Computed values

crystal	symmetry	case	functional	remark	result	expt.
monoclinic Co₂Rh₄Ir₅	C2/m	-	r2SCAN meta-GGA	-	resistivity × MFP, worst axis 16.3 ×10⁻¹⁶ Ω m²	-
Hg4CdSe5	P3m1	-	r2SCAN+rVV10	-	volume 29 A^3/atom	-
NiAsTe	Pmn21	-	SevenNet-l3i5 (machine-learned potential)	-	wavenumber of the lowest-lying optical phonon at the Brillouin zone centre (negative if imaginary) 77.87 cm-1	-
Hg3ZnAu8O16	P-4m2	-	DD-RSH-CAM with spin-orbit coupling	-	computed band gap Eg 3.0 eV	-
tetragonal CaLaSn	I4/mmm	(001) surface, top layer La, then Sn	r2SCAN meta-GGA	-	work function Φ 2.8 eV	-
monoclinic Ga₂Te₂S₃	C2/m	-	MGGAC	doubtful	harmonic mean of the directional hole effective masses 0.288 m0	-
Immm Sr2PdO3(101) on P63/mmc WSe2(0001)	-	-	r2SCAN+rVV10	-	separation work 0.47 J m⁻²; smallest cross-interface atomic separation 3.07 angstrom; interface dipole (ID) -1.69 eV	-
Ba4La3F17	P1	Y on Ba's site, site 1a at 0.43 0.84 0.7, in the growth that favours it most	r2SCAN with HSE06 band edges	-	charge-state +1 formation energy (EF at the VB maximum) -5.99 eV; charge-state -1 formation energy (EF at the VB maximum) 8.37 eV	-
tetragonal Cu₂CaGeSe₄	I4̄2m	-	TPSSh	-	computed band gap Eg 1.5 eV	-
trigonal Mo₃Se₄S₂	P3m1	-	r2SCAN+rVV10	-	energy offset between the first and second valence bands 0.12 eV	-
triclinic PtSi₃As₂	P1	H in an interstitial position (Hᵢ), at the defect's most favorable μ limit	r2SCAN with HSE06 band edges	-	defect formation energy at mid-gap 1.16 eV	-
C6H12CaO14P2	P-1	-	r2SCAN+rVV10	-	average Bader volume of Ca 12.0 Å3; average Bader volume of H 2.9 Å3; average Bader volume of C 8.5 Å3; average Bader volume of P 2.9 Å3; average Bader volume of O 16.7 Å3	-
trigonal Lu₂S₂Te	P3̄m1	-	r2SCAN meta-GGA	-	volume 25 A^3/atom	-
tetragonal NiAl₂O₄ (nickel(II) aluminate)	I4₁/amd	Te-for-Al substitution (TeAl), sublattice concentration 1/8	HSE12s	-	net magnetic moment of the simulation cell (spin only) 7 μ_B; maximum atom-resolved spin moment 1.771 μ_B	-
cubic LaCu₃Co₄O₁₂	Im3̄	-	r2SCAN+U	-	max. phonon frequency 688 cm-1; maximum ωLO(Γ) 688 cm-1; mean vibrational frequency 414 cm-1; Debye temperature from the mean phonon frequency 795 K; largest phonon band gap 72 cm-1; vibrational zero-point energy 77.0 meV atom⁻¹	-
monoclinic Ir₃Ge₄	C2/m	193Ir Mössbauer spectrum	r2SCAN meta-GGA	-	average isomer shift relative to Ir metal -0.11 mm/s	-
Ta5WAs2	Immm	-	r2SCAN meta-GGA	-	electronic density of states at the Fermi level N(EF) 0.63 per eV per atom	-
monoclinic RbScInTe₃	P2₁/m	-	r2SCAN+rVV10	-	N(EF) with SOC 0.25 per eV per atom	-
orthorhombic Ba₂CuO₃	Immm	-	r2SCAN meta-GGA	-	a 3.801 angstrom; b lattice parameter 4.117 angstrom; cell parameter along the c axis 13.05 angstrom; density 6.281 g/cc; mean nearest-neighbor separation 2.195 angstrom; min. O–1NN distance 1.914 angstrom	-
orthorhombic RbLaCdTe₃	Cmcm	-	r2SCAN + spin-orbit coupling	-	energy separation of the spin-split valence bands 0.00 meV; k-linear spin-splitting coefficient of the valence band 0.00 eV Å; energy separation of the spin-split conduction bands 0.00 meV; conduction band spin splitting parameter αc 0.00 eV Å	-
SrPdZnSn₂	-	(100) film, approximately 9 Å thick, indexed in the unit cell of the ordered structure	r2SCAN meta-GGA	-	work function Φ 4.0 eV	-
rhombohedral Mg₃Ga₂O₆	R3m	-2.4% biaxial strain in (0001), no Poisson relaxation	evGW0@r2SCAN	-	computed minimum direct energy gap 5.434 eV	-
ordered Hf₀.₅Zr₀.₅O₂	Pc	F-for-O substitution (FO), ordered alloy phase	HSE06 hybrid DFT	-	magnetic moment (q = +1) 0 μ_B; magnetic moment (q = 0) 1 μ_B; magnetic moment (q = -1) 0 μ_B	-
tetragonal FeRuRh₂Ir₄	P4/mmm	-	r2SCAN meta-GGA	-	Fe-site Vzz -0.24 ×10²¹ V/m²	-
tetragonal Pt₄NiAu	P4/mmm	-	PET-OMat-S (machine-learned potential)	-	c44 63.10 GPa; νH 0.383; polycrystalline longitudinal sound velocity 3.859 km s⁻¹; polycrystalline shear wave velocity 1.680 km s⁻¹; Debye temperature (elastic) 228.1 K	-
orthorhombic Ga₃AlP₂Sb₂	Cmm2	+4.5% [001] uniaxial strain, lateral dimensions fixed	B3LYP	-	computed band gap Eg 0.8 eV	-
tetragonal NiRhSi	P4/nmm	-	r2SCAN meta-GGA	-	mean Bader charge on nickel atoms -0.24 e; mean Bader charge on rhodium atoms -0.50 e; mean Bader charge on silicon atoms 0.75 e	-
rutile-type cobaltous fluoride	-	-	rVV10	-	volume 12 A^3/atom	volume = 11.69 Å³/atom (diffraction)
Hf2Ge	I4/mcm	Zr substituting for Hf, 1 in 16	HSE06 hybrid DFT	-	substitution energy E_sub -0.2 eV	-
ordered chalcopyrite zinc tin diphosphide	-	Ru-for-Zn substitution (RuZn), sublattice concentration 1/8	DFT (PBEsol)	doubtful	substitution energy E_sub 1.1 eV	-
orthorhombic Ca₃Mn₂O₇	Cmc2₁	calculated at 600 K	r2SCAN+U	-	median MFP of heat-carrying phonons 16 nm; median group velocity vg of the heat carriers 4.3 km s⁻¹; median relaxation time of heat-carrying phonons 3.6 ps	-
Zn2VO4	C2/m	-	HSE06 hybrid DFT	-	high-frequency dielectric constant 5.05; index of refraction (n) 2.25; n_max − n_min 0.250; electronic zero-frequency reflectivity R(0) 0.148; optical polarizability 10.0 Å³ per formula unit	-